First-principles data

We ran r²SCAN+U on MnGa2F6 (manganese gallium fluoride) (C2/c) and found that its average on-site plus induced spin moment μs per Mn is 5 Bohr magnetons.

When ordered ScMg2.5Zn0.5 (Amm2) is calculated with DFT (r2SCAN), the average Bader volume of Sc is 16.7 Å³, the average Bader volume of Mg is 16.8 Å³ and the average Bader volume of Zn is 38.9 Å³.

We ran r²SCAN+U on YbCo4O8 (ytterbium cobalt oxide) (C2/m) and found that its depth of the other spin channel's band edge below the valence band maximum is 0.02 eV and its fully spin-polarised energy range at the bottom of the conduction band is 1.08 eV.

When Cu2Al2TeSe3 (C2) (at T = 300 K) is calculated with DFT (r2SCAN), the 3rd-order/2nd-order force ratio in percent for thermal displacements with classical statistics is 20, the Γ_4ph as a percentage of Γ_total for heat-carrying phonons is 14 and the coherence contribution to lattice thermal conductivity in percent is 2.

We ran r²SCAN+U on the (1 1 0) tetragonal spinel MnV2O4 surface (I41/a) (half a layer of Mn termination above 2 O, from the bulk band edges) and found that its surface ionization energy is 4.16 eV.

When Ca3Y3Ge4 (calcium yttrium germanide) (Amm2) is calculated with DFT (r2SCAN), the colour parameter L* is 72, the CIE a* is -1, the yellowness (b*) is -1 and the C* is 2.

We ran r²SCAN + spin-orbit coupling on Li2MgHfSe4 (lithium magnesium hafnium selenide) (P2/m) and found that its bandgap (r2SCAN, SOC included) is 0.98 eV.

When TaMo2B2 (P4/mbm) is calculated with MVS, the density of states within about 0.2 eV of the Fermi energy is 0.467 states/eV per atom.

When Ag3Br2F (Cmc21) is calculated with DFT (r2SCAN), the enthalpy of formation is -0.68 eV atom⁻¹.

When Sc3AlN (scandium aluminum nitride) (P63/mmc) is calculated with hybrid DFT (HSE06), the c33 is 211.6 GPa, the c44 is 35.98 GPa, the VRH Poisson's ratio is 0.226, the longitudinal sound speed in the polycrystalline material is 7.121 km/s, the polycrystalline transverse sound velocity is 4.239 km/s and the Debye temperature derived from elastic moduli is 535.8 K.

We ran hybrid DFT (HSE06) on Mg vacancy in MgGa2O4 (P4122) and found that its double acceptor level (-/2-) above Ev is 1.70 eV and its double acceptor level (-/2-) below Ec is 3.06 eV.

We ran DFT (r2SCAN) on ScCo6As4 (scandium cobalt arsenide) (P-6m2) and found that its mean atoms-in-molecules (AIM) charge on Sc is 1.62 e, its mean atoms-in-molecules (AIM) charge on Co is 0.10 e and its mean atoms-in-molecules (AIM) charge on As is -0.56 e.

We ran PBEsol+DMFT on a neutral S_{Na} center in Na2NbVS4 (sodium niobium vanadium sulfide) (P-6m2) (supercell size: 32 atoms) and found that its maximum long-time d-shell magnetic moment in the paramagnetic phase is 0.319 Bohr magnetons and its maximum equal-time d-shell moment is 1.885 Bohr magnetons.

When EuRh3C (europium rhodium carbide) (Pm-3m) is calculated with DFT (r2SCAN), the cell volume per atom is 14.7 Å³ per atom.

When NbFe5Al4 intermetallic (P4/mmm) is calculated with DFT (r2SCAN), the enthalpy of formation is -0.16 eV atom⁻¹.

We ran DFT (r2SCAN) on ZrTaNb4 (C2/m) and found that its reflectance at a wavelength of 450 nm is 52 %, its reflectance at a wavelength of 550 nm is 52 %, its reflectance at a wavelength of 633 nm is 57 % and its reflectance at a wavelength of 650 nm is 59 %.

We ran a dielectric-dependent hybrid + spin-orbit coupling on KTa0.75Nb0.25O3/Y0.5Bi0.5ScO3, strained to SrHf0.5Sn0.5O3 (001) (remark: this method failed a lab check: barrier for electrons) and found that its conduction band offset Ec(second layer) − Ec(first layer) is 1.334 eV.

When Pt2AgGe4 (platinum silver germanide) (C2/m) is calculated with DFT (r2SCAN), the enthalpy of formation is -0.19 eV atom⁻¹.

When Cs3HF2 (P-3m1) is calculated with r²SCAN+rVV10, the mn* parallel to the (001) plane is 0.48 m0 and the electron effective mass along c is 0.80 m0.

We ran vdW-DF2 on NaYTe4O10 (P42/nbc) and found that its lattice parameter a is 9.123 angstrom and its cell length c is 14.050 angstrom. Experimentally, NaYTe4O10 (P42/nbc) has a = 8.934, c = 13.485 Å (298 K, diffraction).

We ran r²SCAN+rVV10 on I4/mmm TiH2(101) on Fm-3m Cu(111), fit 3 and found that its separation work is 2.35 J/m^2, its shortest interatomic distance across the interface is 1.74 angstrom and its work function difference (film minus the substrate) is -0.746 eV.

When VW4Si3 (vanadium tungsten silicide) (I4/mcm) is calculated with DFT (r2SCAN), the calculated band gap in the presence of spin-orbit coupling is 0.00 eV.

When Ni2Pt intermetallic (Pnma) is calculated with DFT (r2SCAN), the magnetic polarization J is 0.61 T and the DOS spin polarization at EF is -57 %.

When Ni3Cu3Zn2B (nickel copper zinc boride) (P-62m) is calculated with DFT (r2SCAN), the enthalpy of formation is -0.14 eV atom⁻¹.